Simulation summary

Calculations on ZnCd2S2Te (Cm, #8) with DFT (PBEsol) yield a calculated VBM–CBM gap of 0.48 eV. With evGW0, we obtain for CaAs2O6 (P-31m) a calculated VBM–CBM gap of 7.17 eV. With HSE06 hybrid DFT, we obtain for KBaAmO4 (I4mm, #107) a calculated VBM–CBM gap of 3.10 eV. Calculations on Li2InAsS4 (Imma, #74) with HSE06 hybrid DFT yield a calculated VBM–CBM gap of 1.86 eV. With HSE06 hybrid DFT, we obtain for C15H15NO3 (P21, #4) a calculated VBM–CBM gap of 5.12 eV. With DFT (PBEsol), we obtain for FrKTiCl6 (F-43m, #216) a calculated VBM–CBM gap of 2.20 eV. Calculations on ZnP3 (Pmmn, #59) with HSE06 hybrid DFT yield a calculated VBM–CBM gap of 0.00 eV. With HSE06 hybrid DFT, we obtain for Ba2PI (R-3m, #166) a calculated VBM–CBM gap of 1.91 eV. With HSE06 hybrid DFT, we obtain for Mn2Ga2S5 (P-3m1, #164) a calculated VBM–CBM gap of 1.53 eV. When it is measured, the band gap is 1.58 eV (powder, diffuse reflectance). With r2SCAN meta-GGA, we obtain for YScIn2N4 (R3m, #160) (uniaxial strain ε = -3% along [0001]) a calculated VBM–CBM gap of 1.64 eV. With r2SCAN+U, we obtain for CuCoAlO4 (P4122, #91) a calculated VBM–CBM gap of 0.79 eV. With DFT (PBEsol), we obtain for Nb2W3Pt (Cmmm, #65) a calculated VBM–CBM gap of 0.00 eV.